{"formula": "AuGa", "sg": "P213, #198", "xc": "PBEsol", "volume [Å³/atom]": 17.5, "observed": "AuGa (Pnma): volume = 17.14 Å³/atom (diffraction)"}
{"formula": "zinc-blende GaP", "sg": "F-43m", "case": "-2% biaxial strain in the (111) plane", "xc": "MACE-MPA-0 (machine-learned potential)", "volume [Å³/atom]": 20.3, "observed": "unstrained GaP (F-43m): volume = 20.24 Å³/atom (diffraction)"}
{"formula": "antifluorite Mg2Si", "case": "(110)-plane biaxial strain: -0.5%", "xc": "LDA", "volume [Å³/atom]": 20.2, "observed": "unstrained Mg2Si (Fm-3m): volume = 21.34 Å³/atom (diffraction)"}
{"formula": "LiSn", "sg": "Pm-3m, #221", "xc": "r2SCAN", "volume [Å³/atom]": 20.1, "observed": "LiSn (P2/m): volume = 20.53 Å³/atom (diffraction)"}
{"formula": "A15 Mo3Si", "xc": "MACE-MPA-0 (machine-learned potential)", "volume [Å³/atom]": 14.9, "observed": "volume = 14.64 Å³/atom (diffraction)"}
{"formula": "Rb2(N3)I", "sg": "I4/mmm, #139", "xc": "r2SCAN+rVV10", "volume [Å³/atom]": 25.7}
{"formula": "Ag2BeSiS4", "sg": "I-4, #82", "xc": "r2SCAN", "volume [Å³/atom]": 19.1}
{"formula": "K6HgSe4", "sg": "P63mc", "xc": "r2SCAN+rVV10", "volume [Å³/atom]": 32.9}
{"formula": "Bi2MgI2", "sg": "R-3m, #166", "xc": "r2SCAN", "volume [Å³/atom]": 39.3}
{"formula": "Pt", "xc": "SCAN", "volume [Å³/atom]": 14.8, "observed": "volume = 15.08 Å³/atom (diffraction)"}
{"formula": "AgTiF6", "sg": "P21/c, #14", "xc": "r2SCAN", "volume [Å³/atom]": 13.4, "observed": "AgTiF6 (P-1): volume = 14.10 Å³/atom (diffraction)"}
{"formula": "2H-SnS2", "sg": "P-3m1, #164", "xc": "r2SCAN+D3(BJ)", "volume [Å³/atom]": 23.0}
{"formula": "cubic HgTe", "sg": "F-43m, #216", "case": "uniaxial [110] strain of +0.8%", "xc": "PBE", "volume [Å³/atom]": 37.0, "observed": "unstrained HgTe (F-43m): volume = 33.70 Å³/atom (diffraction)"}
{"formula": "CuMnWCl6", "sg": "P3", "xc": "r2SCAN+U", "volume [Å³/atom]": 23.8}
{"formula": "NdTiN2", "sg": "R-3m, #166", "xc": "PBE", "volume [Å³/atom]": 12.8}
{"formula": "CrTaO4", "sg": "Cmmm, #65", "xc": "PBE", "volume [Å³/atom]": 11.1}
{"formula": "Al2TiVO6", "sg": "P1", "xc": "r2SCAN+U", "volume [Å³/atom]": 9.5}
{"formula": "alpha-Hf", "xc": "r2SCAN", "volume [Å³/atom]": 22.2, "observed": "volume = 22.38 Å³/atom (diffraction)"}
{"formula": "Nb", "case": "(001)-plane biaxial strain: +0.75%", "xc": "MACE-MPA-0 (machine-learned potential)", "volume [Å³/atom]": 18.4, "observed": "unstrained Nb (Im-3m): volume = 18.56 Å³/atom (diffraction)"}
{"formula": "K3RhAs", "sg": "P4/nmm, #129", "xc": "PBEsol", "volume [Å³/atom]": 41.3}
{"formula": "Li2CuAs", "sg": "P63/mmc, #194", "xc": "r2SCAN", "volume [Å³/atom]": 15.5}
{"formula": "wurtzite ZnO", "sg": "P63mc", "case": "at 12 GPa", "xc": "PET-OMat-S (machine-learned potential)", "volume [Å³/atom]": 11.5, "observed": "ZnO (P63mc) at ambient pressure: volume = 11.90 Å³/atom (298 K, diffraction)"}
{"formula": "Mg2Mn5GeC2", "sg": "P4/mbm, #127", "xc": "PBE", "volume [Å³/atom]": 11.4}
{"formula": "Na5Co2OsO8", "sg": "C2/m, #12", "xc": "r2SCAN", "volume [Å³/atom]": 10.3}